Computed values

Q: What does GGA-PBEsol give for delafossite LaCuO2 (space group R-3m)?
A: The VRH shear modulus G is 26.90 GPa, the E_Hill is 74.61 GPa, the elastic stiffness constant C11 is 164.9 GPa, the elastic stiffness constant C12 is 71.07 GPa and the elastic stiffness constant C13 is 79.58 GPa.

Q: What does MACE-MPA-0 (machine-learned potential) give for titanium orthosilicate (space group F-43m, No. 216)?
A: The VRH shear modulus G is 26.73 GPa, the E_Hill is 73.94 GPa, the Poisson's ratio (Hill) is 0.383, the polycrystalline longitudinal sound velocity is 8.712 km/s, the vt (polycrystal) is 3.796 km/s and the ΘD (elastic) is 463.5 K.

Task: estimate the PET-OMAD-S (machine-learned potential) result for Ba2BrCuO2 (space group R-3m, No. 166).
Answer: VRH shear modulus G 13.00 GPa, E_Hill 35.45 GPa, elastic stiffness constant C11 67.58 GPa, elastic stiffness constant C12 37.66 GPa, elastic stiffness constant C13 29.97 GPa and elastic stiffness constant C33 61.31 GPa

Q: What does SevenNet-l3i5 (machine-learned potential) give for Ba3Nb2O9Ti (space group P-3m1, No. 164)?
A: The VRH shear modulus G is 79.19 GPa, the E_Hill is 202.8 GPa, the Γ-point frequency of the computational cell's topmost phonon branch is 565.6 cm⁻¹, the formation energy referenced to the Pm-3m phases of BaTiO3 and BaNbO3 is -6.588 meV atom⁻¹, the Poisson's ratio (Hill) is 0.281 and the polycrystalline longitudinal sound velocity is 6.441 km/s.

Task: estimate the MACE-MPA-0+D3(BJ) (machine-learned potential) result for Ti2N2O (space group Cmc21).
Answer: VRH shear modulus G 23.38 GPa, E_Hill 55.80 GPa, Poisson's ratio (Hill) 0.193, polycrystalline longitudinal sound velocity 4.601 km/s, vt (polycrystal) 2.838 km/s and ΘD (elastic) 370.0 K

Q: What does GGA-PBEsol give for β-lithium nitride?
A: The VRH shear modulus G is 47.76 GPa, the E_Hill is 116.3 GPa, the elastic stiffness constant C11 is 132.3 GPa, the elastic stiffness constant C12 is 52.77 GPa and the elastic stiffness constant C13 is 16.92 GPa.

Q: What does PBE+D3(BJ) give for brucite H2MgO2 (at 3 GPa)?
A: The VRH shear modulus G is 51.04 GPa, the E_Hill is 124.7 GPa, the elastic stiffness constant C11 is 183.8 GPa, the elastic stiffness constant C12 is 55.52 GPa and the elastic stiffness constant C13 is 26.78 GPa.
Experimentally, H2MgO2 (P-3m1) at ambient pressure has a shear modulus of 35.8 GPa (Brillouin elastic constants). Experimentally, H2MgO2 (brucite (CdI2-type, trigonal), P-3m1) at ambient pressure has a C12 of 44.4 GPa (single crystal, 300 K, Brillouin spectroscopy). Experimentally, H2MgO2 (brucite, trigonal, P-3m1) at ambient pressure has a C11 of 156.7 GPa (single crystal, 300 K, Brillouin scattering) and a C13 of 12 GPa (single crystal, 300 K, Brillouin scattering).

Q: What does GGA-PBEsol give for matlockite-type BaClF (space group P4/nmm, No. 129)?
A: The VRH shear modulus G is 20.33 GPa, the E_Hill is 53.41 GPa, the elastic stiffness constant C11 is 77.44 GPa, the elastic stiffness constant C12 is 26.90 GPa and the elastic stiffness constant C13 is 38.32 GPa.
When it is measured, the C11 is 71.9 GPa (sound velocities), the C12 is 28.2 GPa (sound velocities) and the C13 is 31.9 GPa (sound velocities).

Q: What does MACE-MPA-0 (machine-learned potential) give for BiLi6Sb (space group Pmmn, No. 59) (2 + 2 superlattice)?
A: The VRH shear modulus G is 25.31 GPa, the E_Hill is 59.37 GPa, the Poisson's ratio (Hill) is 0.173, the polycrystalline longitudinal sound velocity is 3.892 km/s, the vt (polycrystal) is 2.447 km/s and the ΘD (elastic) is 304.4 K.

Task: estimate the GGA-PBEsol result for zircon-type ScPO4 (space group I41/amd).
Answer: VRH shear modulus G 84.96 GPa, E_Hill 217.9 GPa, elastic stiffness constant C11 291.5 GPa, elastic stiffness constant C12 44.29 GPa and elastic stiffness constant C13 120.2 GPa

Task: estimate the MACE-MPA-0 (machine-learned potential) result for NbWMoNi (space group F-43m).
Answer: VRH shear modulus G 42.32 GPa, E_Hill 119.7 GPa, elastic stiffness constant C11 252.3 GPa, elastic stiffness constant C12 223.4 GPa, elastic stiffness constant C44 83.68 GPa and Poisson's ratio (Hill) 0.414

Task: estimate the PET-OMAD-S (machine-learned potential) result for Ba3PbSe4 (space group Pm-3m).
Answer: VRH shear modulus G 20.54 GPa, E_Hill 52.55 GPa, Γ-point frequency of the computational cell's topmost phonon branch 129.1 cm⁻¹, Poisson's ratio (Hill) 0.279, polycrystalline longitudinal sound velocity 3.412 km/s and vt (polycrystal) 1.889 km/s

Q: What does PET-OMAD-S (machine-learned potential) give for Ga3P2Sb (space group I-4m2)?
A: The VRH shear modulus G is 35.78 GPa, the E_Hill is 90.81 GPa, the elastic stiffness constant C11 is 118.8 GPa, the elastic stiffness constant C12 is 28.20 GPa, the elastic stiffness constant C13 is 49.01 GPa and the elastic stiffness constant C33 is 99.83 GPa.

Q: What does PET-OMAD-S (machine-learned potential) give for rock-salt cesium hydride (space group Fm-3m, No. 225)?
A: The VRH shear modulus G is 6.62 GPa, the E_Hill is 16.06 GPa, the elastic stiffness constant C11 is 24.29 GPa, the elastic stiffness constant C12 is 1.84 GPa, the elastic stiffness constant C44 is 4.58 GPa and the Γ-point frequency of the computational cell's topmost phonon branch is 518.3 cm⁻¹.

Task: estimate the PET-OMAD-S (machine-learned potential) result for H6MgZr (space group R-3m, No. 166).
Answer: VRH shear modulus G 58.77 GPa, E_Hill 146.2 GPa, elastic stiffness constant C11 205.6 GPa, elastic stiffness constant C12 73.23 GPa, elastic stiffness constant C13 44.14 GPa and elastic stiffness constant C33 143.4 GPa

Task: estimate the GGA-PBEsol result for fluorite-type strontium fluoride.
Answer: VRH shear modulus G 34.49 GPa, E_Hill 89.44 GPa, elastic stiffness constant C11 125.2 GPa, elastic stiffness constant C12 47.29 GPa and elastic stiffness constant C44 31.82 GPa
When it is measured, the shear modulus is 34.6 GPa (fluorite, single crystal), the Young's modulus is 89 GPa, the C11 is 123.5 GPa (fluorite, single crystal, 300 K, ultrasonic), the C12 is 45 GPa (cubic, single crystal, 298 K) and the C44 is 31.28 GPa (fluorite, single crystal, 300 K, ultrasonic).

Q: What does GGA-PBEsol give for ordered Mg0.5Zn0.5S0.5Se0.5 (space group P3m1, No. 156)?
A: The VRH shear modulus G is 21.27 GPa, the E_Hill is 57.06 GPa, the elastic stiffness constant C11 is 88.72 GPa, the elastic stiffness constant C12 is 46.20 GPa and the elastic stiffness constant C13 is 40.21 GPa.

Q: What does PET-OMAD-S (machine-learned potential) give for ordered Sr0.5Ca0.5Mg2Sb2 (space group C2/m, No. 12)?
A: The VRH shear modulus G is 25.73 GPa, the E_Hill is 63.73 GPa, the Γ-point frequency of the computational cell's topmost phonon branch is 274.3 cm⁻¹, the formation energy referenced to the P-3m1 phases of CaMg2Sb2 and SrMg2Sb2 is 3.348 meV atom⁻¹, the Poisson's ratio (Hill) is 0.238 and the polycrystalline longitudinal sound velocity is 4.259 km/s.

Q: What does PET-OMAD-S (machine-learned potential) give for AgCl2Na (space group P4/mmm, No. 123)?
A: The VRH shear modulus G is 13.57 GPa, the E_Hill is 36.75 GPa, the Γ-point frequency of the computational cell's topmost phonon branch is 215.1 cm⁻¹, the formation energy referenced to the Fm-3m phases of AgCl and NaCl is -1.479 meV atom⁻¹, the Poisson's ratio (Hill) is 0.354 and the polycrystalline longitudinal sound velocity is 3.866 km/s.

Q: What does MACE-MPA-0 (machine-learned potential) give for LiAgGe (space group P63/mmc)?
A: The VRH shear modulus G is 19.47 GPa, the E_Hill is 52.65 GPa, the Poisson's ratio (Hill) is 0.352, the polycrystalline longitudinal sound velocity is 3.756 km/s, the vt (polycrystal) is 1.796 km/s and the ΘD (elastic) is 233.0 K.

Q: What does PET-OMat-S (machine-learned potential) give for Ta2V3CN4 (space group Amm2)?
A: The VRH shear modulus G is 224.7 GPa, the E_Hill is 549.8 GPa, the Poisson's ratio (Hill) is 0.223, the polycrystalline longitudinal sound velocity is 7.957 km/s, the vt (polycrystal) is 4.750 km/s and the ΘD (elastic) is 733.5 K.

Q: What does MACE-MPA-0 (machine-learned potential) give for Ta2WCo9 (space group R3m)?
A: The VRH shear modulus G is 114.1 GPa, the E_Hill is 295.9 GPa, the elastic stiffness constant C11 is 414.8 GPa, the elastic stiffness constant C12 is 174.2 GPa, the elastic stiffness constant C13 is 145.7 GPa and the elastic stiffness constant C33 is 422.4 GPa.

Q: What does SevenNet-0 (machine-learned potential) give for AlInN3Sc (space group P3m1, No. 156)?
A: The VRH shear modulus G is 69.81 GPa, the E_Hill is 185.1 GPa, the elastic stiffness constant C11 is 280.1 GPa, the elastic stiffness constant C12 is 136.7 GPa, the elastic stiffness constant C13 is 98.87 GPa and the elastic stiffness constant C33 is 365.1 GPa.

Q: What does PET-OMat-S (machine-learned potential) give for AgCuSb2 (space group P-3m1)?
A: The VRH shear modulus G is 16.79 GPa, the E_Hill is 46.23 GPa, the elastic stiffness constant C11 is 84.90 GPa, the elastic stiffness constant C12 is 55.85 GPa, the elastic stiffness constant C13 is 45.35 GPa and the elastic stiffness constant C33 is 98.86 GPa.